Simulation summary

| formula | symmetry | case | method | remark | result | measured |
|---|---|---|---|---|---|---|
| Nd₀.₆Al₀.₄O₁.₅/GaN interface | - | - | r2SCAN with hybrid band edges | a learned potential made the glass; 4f levels left out | valence-edge offset (barrier for holes from GaN into Nd₀.₆Al₀.₄O₁.₅) 0.877 eV | - |
| CuZnZrTe₃(201̄) slab | C2/m | - | r²SCAN | - | work function φ 3.89 eV | - |
| InP/GaAs₀.₃₁₂₅P₀.₂₅Sb₀.₄₃₇₅ heterojunction, pseudomorphic on InP(001) | - | - | HSE06 + SOC | - | conduction-band edge of GaAs₀.₃₁₂₅P₀.₂₅Sb₀.₄₃₇₅ above that of InP 0.212 eV; valence-band edge of InP above that of GaAs₀.₃₁₂₅P₀.₂₅Sb₀.₄₃₇₅ -0.759 eV; calculated band gap of InP 1.38 eV; calculated band gap of GaAs₀.₃₁₂₅P₀.₂₅Sb₀.₄₃₇₅ 0.838 eV | - |
| Ca2Fe3O8 | P-1 | neutral Fe vacancy, site 2i at 0.49 0.29 0.02, Fe-rich | r2SCAN+U | - | net moment change 4 Bohr magnetons | - |
| Ca3Pb on amorphous HfO2 | - | - | r2SCAN with HSE06 band edges | a learned potential made the glass; doubtful | barrier height Φ_Bp 4.688 eV | - |
| Fe₅SiB₂ | I4/mcm | Cl in an interstitial position | r²SCAN | - | binding energy of an extra chlorine atom to the host lattice -4.91 eV; effective volume of one added chlorine atom 17.5 Å³; net cell magnetic moment change ΔM for one added Cl atom -0.52 Bohr magnetons | - |
| CS₂ | P4₂/mnm | 2 GPa | CHGNet 0.3.0+D3(BJ) (machine-learned potential) | - | lowest zone-center optical phonon frequency (negative if imaginary) -79.80 1/cm | - |
| CdGeIrO₆ | P3̄1c | - | r²SCAN | - | nearest-neighbour Ge–O distance 1.89 Å; nearest-neighbour Ir–O distance 1.93 Å; nearest-neighbour Cd–O distance 2.31 Å | - |
| AlAu₅P | P4/mmm | - | r²SCAN | - | bulk modulus B 127 GPa | - |
| RbNbOCl₄ | C2 | - | HSE06 | - | calculated E_gap 3.73 eV | - |
| Ba₂SeS | Pmmn | - | r2SCAN+rVV10 | - | E_above_hull 5 meV atom⁻¹; E_coh 4.97 eV/atom; mass density 4.66 g/cm3 | - |
| bct In | - | (100) plane strained biaxially by +3%, remaining dimensions unchanged | rev-vdW-DF2 | - | calculated E_gap 0.00 eV | unstrained In (I4/mmm): band gap 0 eV (a metal, no gap) |